Reported measurements

compound, source, cell volume V [Å³]
"CdIn2S4 (Fd-3m, 56 atoms per cell, powder X-ray diffraction)", measured, 1280
"TiPt3 (Pm-3m, 4 atoms per cell, diffraction)", measured, 59
"KH2PO4 (KDP type, I-42d, 32 atoms per cell, 298 K)", measured, 387
"Sc (β, A3, P63/mmc, 2 atoms per cell)", measured, 50
"C10H8FNO2S (P-1, Z = 2, 113 K, diffraction)", measured, 483
"K2Mo6S6 (P63/m, Z = 1)", measured, 294
"LiAlAg2 (Fm-3m, Z = 4, diffraction)", measured, 252
"Nd2V2H2Se4O17 (C2/c, 108 atoms per cell, 293 K, diffraction)", measured, 1430
"CoTa2O6 (P42/mnm, Z = 2, 295 K, neutron powder diffraction)", measured, 206